Computed values

[DFT (PBEsol)] Li2CdSiS2Te2 [Fmm2]: Debye temperature from elastic constants = 215.7 K
[B3LYP] spinel ZnCr2S4 [Fd-3m]: volume per atom = 18.7 Å3/atom [measured: volume = 17.78 Å³/atom (diffraction)]
[DFT (r2SCAN)] Ir₂Be₂Zn (001) [I4/mmm] (remark: on (001), C next to Be, H to Ir): CH₄ dissociated-state energy with the fragments next to each other (r2SCAN meta-GGA) = 0.86 eV
[r2SCAN+rVV10] C₉H₁₀F₆O₅ [P2₁]: average electron effective mass = 11.00 m0
[DFT (PBEsol)] BaBiCuSe₃ [Cmcm]: volume per atom = 25.8 Å3/atom
[DFT (r2SCAN)] Pd₆AuIn₈ (0001) [R3̄], 11.0 Å thin film (remark: doubtful): near-Fermi-level density of states (DOS, window half-width ≈ 0.2 eV) = 0.351 states/eV per atom
[hybrid DFT (HSE06)] PdAlCrO₆ [P4₂nm]: calculated energy gap = 0.90 eV
[hybrid DFT (HSE06)] VO [R-3m]: D_calc = 5.28 g/cm3 [measured: VO (cubic, defect NaCl type, Fm-3m): density = 5.76 g/cm³]
[DFT (r2SCAN)] largely disordered Al₃Ru on top of amorphous alumina, with 2 O/nm² at the interface (remark: a learned potential made the glass; this method failed its lab check): effective work function (EWF) = 3.768 eV
[r2SCAN+rVV10] Au₂SbSe₃ [P1̄]: volume per atom = 26.4 Å3/atom
[r2SCAN+rVV10] C₂₀H₃₀N₂O₆P₂ [P1̄]: G-modulus = 5.5 GPa, Young modulus = 14.5 GPa, Poisson ratio = 0.32, D_calc = 1.40 g/cm3, B = 11.7 GPa, universal anisotropic index = 4.5
[r2SCAN with spin–orbit coupling] Li2CN2 [I4/mmm], electrons: maximum PF/τ at room temperature = 5.9 ×10¹⁰ W/(m K² s), maximum PF/τ at 600 K = 19 ×10¹⁰ W/(m K² s), maximum PF/τ at 900 K = 33 ×10¹⁰ W/(m K² s)
[DFT (r2SCAN)] crystalline NiW on top of amorphous hafnium oxide, with 4.5 O/nm² at the interface (remark: a learned potential made the glass; this method failed its lab check): effective work function (EWF) = 4.623 eV
[vdW-DF3-opt2] K₃SmAs₂S₈ [C2/c]: lattice constant a = 10.329 Å, cell length b = 18.556 Å, lattice parameter c = 8.725 Å, lattice parameter β = 116.40 deg
[r2SCAN+U+rVV10] BiMnCl6 [C2]: occupied Cl 3p band center relative to the valence band maximum = -2.17 eV
[r2SCAN+rVV10] Nb₃SeBr₆Cl [P3m1]: electron DOS effective mass = 6.8 m0, Nc at room temperature = 4.5e+20 per cm³, energy separation to the next conduction band = 0.64 eV, hole mass = 7.7 m0, effective hole mass for density of states calculations = 10 m0, effective valence band density of states (300 K) = 8.5e+20 per cm³